Calculated properties

HSE06 run on Ga3B2As5 (space group Imm2) finished: calculated direct band gap = 1.365 eV
r2SCAN with spin–orbit coupling run on V-Cr-Mn compound VCrMn2 (space group #123) finished: spin magnetisation = 0.20 T
HSE06 run on BaMgSnAs2 (barium magnesium tin arsenide) (space group #36) finished: calculated band gap = 1.20 eV
r2SCAN+U run on YCdCr2O8 (yttrium cadmium chromium oxide) (space group #119) finished: Y 4d PDOS at EF (states/eV/Y atom) = 0.027, Cd 4d PDOS at EF (states/eV/Cd atom) = 0.001, Cr 3d PDOS at EF (states/eV/Cr atom) = 0.20, O 2p PDOS at EF (states/eV/O atom) = 0.041
r2SCAN run on CsAsF4 (space group #4) finished: mean Cs on-site force constant = 31 N/m, mean As on-site force constant = 403 N/m, mean F on-site force constant = 116 N/m
r2SCAN run on Ti-Rh-Ir-Ga compound Ti3Rh2IrGa3 (space group #189) finished: stiffness matrix element C11 = 321 GPa, stiffness matrix element C12 = 175 GPa, stiffness matrix element C13 = 111 GPa, stiffness matrix element C33 = 257 GPa, stiffness matrix element C44 = 75.3 GPa
r2SCAN with HSE06 band edges run on CuHg2InS4 (copper mercury indium sulfide) (space group #31), F atom occupying a S lattice site, Wyckoff 2a (0, 0.16, 0.65), at the chemical potential limit that most favors the defect finished: charge-state +1 formation energy (EF at the VB maximum) = 0.24 eV, charge-state 0 formation energy (EF at the VB maximum) = 0.95 eV, charge-state -1 formation energy (EF at the VB maximum) = 1.94 eV
r2SCAN+rVV10 run on HgIn2Se4 (mercury indium selenide) (space group #227) finished: shear modulus of elasticity = 17 GPa, Young's modulus = 46 GPa
r2SCAN run on Y2TiIr4Ge3 (space group P-4m2) finished: mean interband ε″ (800–2500 nm) = 26
r2SCAN run on V-Al compound V2Al3 (space group #12), uniaxially strained by +1% along [001] finished: min. optical phonon freq. at Γ (imag. as negative) = 197.8 cm⁻¹
r2SCAN run on BaSc2P4O14 (space group #2) finished: shear modulus of elasticity = 38.2 GPa, Young's modulus = 90.2 GPa, Poisson's ratio σ = 0.18, calculated density = 3.15 g/cm³, modulus of hydrostatic compression = 45.0 GPa, AU = 0.80
r2SCAN run on RuSi (ruthenium silicide) (space group #71) finished: plasma frequency = 4.19 eV, Fermi velocity vF (rms) = 4.90 ×10⁵ m/s, resistivity–mean free path product (ρλ) = 14.2 ×10⁻¹⁶ Ω m², minimum plasma frequency = 2.32 eV, maximum Drude plasma frequency = 5.32 eV, product of resistivity and electron mean free path along the most favourable axis = 8.81 ×10⁻¹⁶ Ω m²
r2SCAN run on GdDyCu2O2S2 (space group P4mm) finished: shortest Dy–O bond length = 2.22 Å, shortest Gd–O bond length = 2.25 Å, shortest Cu–S bond length = 2.39 Å
HSE06 run on zincblende Si0.5Ge0.5, C–Sn defect pair (C_{Si}–Sn_{Ge}), ordered alloy (remark: C_Si–Sn_Ge(0) can rearrange into a lower defect; C_Si(0) can rearrange into a lower defect; Sn_Ge(0) can rearrange into a lower defect) finished: binding energy Eb (C_{Si}× + Sn_{Ge}× ⇌ (C_{Si}–Sn_{Ge})×, > 0 is attractive) = 0.35 eV
r2SCAN run on EuH2 (space group Pnma), at 300 K finished: cubic-to-harmonic force ratio in percent at classical thermal displacements = 23, percent of heat-carrying phonon scattering due to four-phonon processes = 8, coherence contribution to lattice thermal conductivity in percent = 2
r2SCAN run on Ca-Rh-In compound CaRh2In9 (space group #191) finished: σ_abs/V for a small spherical nanoparticle in water at λ = 400–700 nm = 12 μm²/μm³, σ_abs/V for a small spherical nanoparticle in water at λ = 700–1350 nm = 2.8 μm²/μm³
r2SCAN run on BaNiF6 (space group R-3m), (11-20) surface, 3.7 Å film finished: calculated direct band gap = 2.183 eV
HSE06 run on Cd6La2SiGe (space group #38) finished: ΔEf = -0.41 eV/atom
HSE06 run on RbCsSeS (space group #156) finished: calculated band gap = 2.13 eV
r2SCAN+rVV10 run on cubic Laves phase LuAl2 (space group Fd-3m) finished: average volume per atom = 18.9 A^3/atom
PBE0 run on GdCd4O10B3 (space group #8) finished: calculated band gap = 4.43 eV
r2SCAN+rVV10 run on SnTe (tin telluride) (space group #62), 300 K finished: lattice component of thermal conductivity (κl) = 1.4 W/m-K, lattice thermal conductivity without isotope scattering = 1.4 W/m-K, lattice thermal conductivity κL for 100 nm grains = 1.2 W/m-K, lattice component of thermal diffusivity = 1.1 mm²/s, ρc_v = 1.26 MJ/(m³ K), mode-heat-capacity-weighted average anharmonic linewidth as a percentage of frequency = 1.9; vs experiment: SnTe (Fm-3m): thermal conductivity 3.78 W/(m K) (polycrystal, 323 K, less the electrons' part, laser flash)
r2SCAN run on CdV2O6 (space group C2/m) finished: pressure coefficient dω/dp of the highest optical phonon = -7.7 cm-1/GPa, mode Grüneisen parameter of the highest-frequency phonon = -0.16, modulus of volume elasticity = 21 GPa
r2SCAN run on HfCa3Si2O9 (space group #14) finished: E above hull = 0.0 meV atom⁻¹, cohesive energy per atom = 6.58 eV/atom, calculated density = 4.26 g/cm³, formation energy E_f calculated with spin–orbit coupling (SOC) = -3.415 eV/atom